LiNbO3-type zinc metagermanate (R3c) by r²SCAN with HSE06 band edges => p-type Fermi-level pinning energy relative to the valence band maximum 1.80 eV, n-type pinning energy below the conduction band minimum -0.12 eV
CoPdB₂ (Amm2) by rMS-RPBEl => formation energy -0.1 eV atom⁻¹
LaTlOSe₂ (Aem2) by PBE0 => calculated bandgap 2.2 eV
Y6AuTe5 (C2/m) by r²SCAN+rVV10 => partial DOS of Y 4d states at E_F per eV and Y atom 0.42, partial DOS of Au 5d states at E_F per eV and Au atom 0.089, partial DOS of Te 5s states at E_F per eV and Te atom 0.003, partial DOS of Te 5p states at E_F per eV and Te atom 0.050
Ti₅Ga₄ (P6₃/mcm) by r2SCAN meta-GGA => Δa/a_0 in percent at a ΔV/V_0 of 1% 0.31, Δc/c_0 in percent at a ΔV/V_0 of 1% 0.39
CdZnS₂ (Pmn2₁) by r²SCAN shifted to the HSE06 gap => a-axis refractive index at 589 nm 2.40, refractive index along the b axis at 589 nm 2.43, refractive index along the c axis at 589 nm 2.41
Zr₂MnFe₃ (R3̄m), j: 1.1, double counting: fixed, bands: r2scan, kelvin: 600 by r²SCAN+DMFT at 600 K with J = 1.1 eV and a fixed double counting, paramagnetic, with an assumed rate for phonons => DMFT-calculated dc resistivity in the PM phase at 600 K 130 μΩ cm, S(600 K) from paramagnetic DMFT -4 μV K⁻¹
Ca₂Zn₄AlGa₃ (C222) by HSEsol => mean atomic volume 19 Å3/atom
YZr₂Co₃ (P4/mmm) by r2SCAN meta-GGA => bulk resistivity times mean free path along the axis where the product is largest 29.2 ×10⁻¹⁶ Ω m², degree of spin polarization of the current 36 %
Y₆ScPd₃ (Cmc2₁) by r2SCAN meta-GGA => g(E_F) 0.88 per eV per atom
TlAgCoCl₄ (I4̄) by r²SCAN+U+rVV10 shifted to the HSE06 gap => static index of refraction (electronic only) 1.84, high-frequency dielectric constant ε_∞ 3.37, refractive index n (λ = 589 nm) 1.88, birefringence Δn at long wavelengths 0.099, birefringence at 589 nm 0.110, ν_d 26
BaScZn₄ (Pmmm) by r2SCAN meta-GGA => N(E) within ~0.2 eV of E_F 0.685 states/eV per atom, Hill shear modulus 23.31 GPa, modulus of elasticity (Hill average) 59.56 GPa, ν_H 0.278, v_L (polycrystal) 3.659 km s⁻¹, aggregate shear-wave velocity V_S 2.030 km s⁻¹
Ba₂Ca₂MgSi₂N₆ (C2/c) by r2SCAN meta-GGA => total magnetic moment per atom 0.0 μ_B/atom
YCo₂GaC (Cmcm) by r2SCAN meta-GGA => equilibrium crystal shape (ECS) elongation 1.16, equilibrium morphology flatness 1.002, weighted surface energy of the Wulff shape 1.80 J/m², formation energy of a 5 nm nanoparticle -0.152 eV atom⁻¹, sphericity of the Wulff shape 0.94
GaAl₃N₄ (P4̄3m), at 20 GPa by HSE06 hybrid DFT => calculated bandgap 4.8 eV [experimental value: Al0.75Ga0.25N (alloy, wurtzite, P63mc): band gap = 5.25 eV (film, 300 K, deep-UV photoluminescence)]
indium sulfide (Cm), neutral indium vacancy, 35-atom cell by r2SCAN meta-GGA => calculated widest gap in the density of states around E_F 1.013 eV, calculated energy gap between occupied and unoccupied states 0.438 eV [experimental value: undoped In2S3 (beta, tetragonal, I41/amd): band gap = 2.0 eV (single crystal, optical absorption)]
MgNb3Ir4 (P4/mmm) by r2SCAN meta-GGA => mean imaginary part of the interband dielectric function from 800 to 2500 nm 22
theta-aluminum fluoride, hydrogen at an interstitial site by r²SCAN with HSE06 band edges => zero-phonon line for hole capture in charge state -1 6.58 eV, d_FC (hole capture, initial charge state -1) 3.79 eV, average phonon energy for hole capture in charge state -1 60 meV, HR factor S, lower limit (h⁺ capture, charge state -1) 63.6, ΔE_b (classical, nonradiative hole capture, q = -1) 0.51 eV, luminescence peak if a centre of charge -1 captures a hole radiatively 2.79 eV
MgPtO₃ (R3c) by HSE06 hybrid DFT => calculated bandgap 2.8 eV
SrLaBi2S6 (P21/c) by r²SCAN+rVV10 => formation energy relative to the convex hull 0.0 meV atom⁻¹, cohesive energy per atom 4.36 eV atom⁻¹, density ρ 5.60 g/cc, spin-orbit-corrected formation energy per atom -1.329 eV atom⁻¹
Hf2S2SeTe (Pm), Pm order with 40% unlike pairs by r²SCAN+rVV10 => unit-cell edge length a 6.310 Å, lattice parameter b 3.645 Å, unit cell dimension c 6.941 Å, density ρ 6.857 g/cc, ⟨d_NN⟩ 2.619 Å
baddeleyite titanium dioxide, fluorine substituting for oxygen, site 4e at 0.44 0.18 0.65 by r²SCAN with HSE06 band edges (remark: further charges may be stable) => (0/+) charge transition level above the VBM 3.42 eV, (0/+) charge transition level below the CBM 0.42 eV
Tl₂Cr₃Se₆ (C2/m) by HSE06 hybrid DFT => calculated bandgap 0.0 eV
HoRhIn₅ (P4/mmm) by r2SCAN meta-GGA => g(E_F) 0.29 per eV per atom